{"compound": "CaHf₄O₁₂Sr₃", "space_group": "Pm", "method": "hybrid DFT (HSE06)", "formation energy per atom [eV per atom]": -3.45}
{"compound": "KLiMnO₂", "space_group": "C2/m", "method": "r2SCAN+U", "formation energy per atom [eV per atom]": -1.85}
{"compound": "GaOTi₆", "space_group": "R3̄", "method": "DFT (r2SCAN)", "formation energy per atom [eV per atom]": -0.90}
{"compound": "ZrS₂ (zirconium disulphide)", "space_group": "C2/m", "expt.": "ZrS2 (α, P-3m1): formation enthalpy = -577.39 kJ/mol, or -1.9948 eV/atom (298 K)", "method": "DFT (PBEsol)", "formation energy per atom [eV per atom]": -1.54}
{"compound": "AsTeY₂", "space_group": "R3̄m", "method": "OFR2", "formation energy per atom [eV per atom]": -1.67}
{"compound": "OsPTi", "space_group": "P6̄2m", "method": "r2SCAN+rVV10", "formation energy per atom [eV per atom]": -0.92}
{"compound": "Ir9In5B4", "space_group": "P-62m", "method": "DFT (r2SCAN)", "formation energy per atom [eV per atom]": -0.29}
{"compound": "AuBi₆Zr₁₀", "space_group": "P3̄1m", "method": "DFT (r2SCAN)", "formation energy per atom [eV per atom]": -0.48}
{"compound": "rock-salt lead monotelluride", "expt.": "formation enthalpy = -70.8 kJ/mol, or -0.367 eV/atom (cubic)", "method": "r2SCANh", "formation energy per atom [eV per atom]": -0.52}
{"compound": "TiTe₂ (titanium(IV) telluride)", "space_group": "P6₃mc", "expt.": "TiTe2 (P-3m1): formation enthalpy = -50.9 kcal/mol", "method": "PET-OMAD-S (machine-learned potential)", "remark": "doubtful: it includes the strain energy of another functional's geometry", "formation energy per atom [eV per atom]": -0.70}
{"compound": "RhPO₄ (rhodium orthophosphate)", "space_group": "C2/m", "method": "DFT (r2SCAN)", "formation energy per atom [eV per atom]": -1.63}
{"compound": "CPb₅Si₂", "space_group": "Cmm2", "method": "optB88-vdW", "formation energy per atom [eV per atom]": 0.47}
{"compound": "Ni3Al", "space_group": "Cmmm", "expt.": "Ni3Al (Pm-3m): formation enthalpy = -160 kJ/mol, or -0.42 eV per atom (at room temperature, by solution calorimetry)", "method": "rSCAN", "remark": "doubtful: it includes the strain energy of another functional's geometry", "formation energy per atom [eV per atom]": -0.33}
{"compound": "BiLaSb", "space_group": "Cmce", "method": "r2SCAN+rVV10", "formation energy per atom [eV per atom]": -0.99}
{"compound": "Tl2Cu2SnS4", "space_group": "Fmm2", "method": "r2SCAN+rVV10", "formation energy per atom [eV per atom]": -0.41}
{"compound": "Cl₆PuTlY", "space_group": "P3̄1c", "method": "r2SCAN+U", "formation energy per atom [eV per atom]": -2.19}
{"compound": "Co₆Ga₅Sc", "space_group": "Cmmm", "method": "DFT (r2SCAN)", "formation energy per atom [eV per atom]": -0.25}
{"compound": "FInSe", "space_group": "C2/m", "method": "r2SCAN+rVV10", "formation energy per atom [eV per atom]": -1.60}
{"compound": "AuCl₄Fr", "space_group": "C2/c", "method": "r2SCAN+rVV10", "formation energy per atom [eV per atom]": -1.19}
{"compound": "CsCuH₆Pt", "space_group": "P312", "method": "DFT (r2SCAN)", "formation energy per atom [eV per atom]": -0.21}
{"compound": "ScVGe", "space_group": "P4/nmm", "method": "DFT (r2SCAN)", "formation energy per atom [eV per atom]": -0.69}
{"compound": "AgGaZn₂", "space_group": "P4/mmm", "method": "DFT (PBEsol)", "formation energy per atom [eV per atom]": 0.01}
{"compound": "Ca₂CdS₂Se", "space_group": "Cmcm", "method": "r2SCAN+rVV10", "formation energy per atom [eV per atom]": -1.73}
{"compound": "BaH₈Mg₂Os", "space_group": "P4₂/mmc", "method": "DFT (r2SCAN)", "formation energy per atom [eV per atom]": -0.51}
{"compound": "SrZnO₂ (strontium zincate)", "space_group": "Cmcm", "method": "r2SCAN+D3(BJ)", "remark": "doubtful: it includes the strain energy of another functional's geometry", "formation energy per atom [eV per atom]": -2.39}
{"compound": "Au₅CaGa₂", "space_group": "Immm", "method": "DFT (r2SCAN)", "formation energy per atom [eV per atom]": -0.39}
{"compound": "cubic Laves phase Co₂Sc", "expt.": "formation enthalpy = -97.49 kJ/mol (powder, direct synthesis calorimetry)", "method": "MS2", "formation energy per atom [eV per atom]": -0.30}
{"compound": "Ge₇Sn", "space_group": "I4̄2m", "method": "DFT-LDA", "formation energy per atom [eV per atom]": 0.02}
{"compound": "Pb2LaTaO6", "space_group": "R-3", "method": "SevenNet-l3i5 (machine-learned potential)", "formation energy per atom [eV per atom]": -2.32}
{"compound": "Bi₂Cs₂GaRb", "space_group": "Ibam", "method": "r2SCAN+rVV10", "formation energy per atom [eV per atom]": -0.48}
{"compound": "CsHoTe₃Zn", "space_group": "Cmcm", "method": "rev-vdW-DF2", "formation energy per atom [eV per atom]": -1.10}
{"compound": "BaS₄ThTl₂", "space_group": "P2/m", "method": "r2SCAN+rVV10", "formation energy per atom [eV per atom]": -1.60}